Simulation summary

Task: estimate the r²SCAN result for hexagonal MnFe6Ge6 in P6/mmm, hexagonal.
Answer: bulk modulus K 125 GPa

Task: estimate the r²SCAN result for Sc8ZrN6 in R-3.
Answer: bulk modulus K 133 GPa

Task: estimate the LAK result for sillenite Bi12GeO20.
Answer: bulk modulus K 58 GPa
When it is measured, the bulk modulus is 63 GPa (powder, synchrotron X-ray diffraction under pressure).

Q: What does r²SCAN give for tetragonal V2CrRh9 in P4/mmm, tetragonal?
A: The bulk modulus K is 260 GPa.

Task: estimate the PET-OMat-S (machine-learned potential) result for orthorhombic CrAg5 in Cmmm, orthorhombic.
Answer: bulk modulus K 79 GPa

Task: estimate the r²SCAN result for cubic KBaTa2O6 in Fm-3m, cubic.
Answer: bulk modulus K 203 GPa

Task: estimate the r2SCAN+rVV10 result for triclinic AgBi2Cl8 in P-1, triclinic.
Answer: bulk modulus K 11 GPa

Q: What does r2SCAN+rVV10 give for triclinic C4H6ClLiO6 in P-1, triclinic?
A: The bulk modulus K is 16 GPa.